First-principles data

With r²SCAN, we obtain for Ba4Cd3Tl (I4/mmm, #139) a volume per atom of 38 A^3/atom.
Calculations on Zr2N2O (I4/mmm) with SCAN+rVV10 yield a volume per atom of 18 A^3/atom.
When Cu5Sn2S7 (C2) is measured, the volume is 19.59 Å³/atom (293 K, diffraction). With r²SCAN, we obtain for Cu5Sn2S7 (C2, #5) a volume per atom of 20 A^3/atom.
With r²SCAN, we obtain for Fe3Al2Si (P-3m1, #164) a volume per atom of 11 A^3/atom.
With r2SCAN+SOC, we obtain for GaAl2PAs2 (Immm) a volume per atom of 18 A^3/atom.
Experimentally, Pd2Si (P-62m) has a volume of 13.94 Å³/atom (diffraction). Calculations on hexagonal Pd2Si with GGA-PBEsol yield a volume per atom of 14 A^3/atom.
With GGA-PBEsol, we obtain for TaVP2O10 (P4mm, #99) a volume per atom of 12 A^3/atom.
With PET-MAD-S 1.6 (machine-learned potential), we obtain for MoPtAl2 (P4/mmm) (-1% biaxial strain in the (001) plane) a volume per atom of 15 A^3/atom.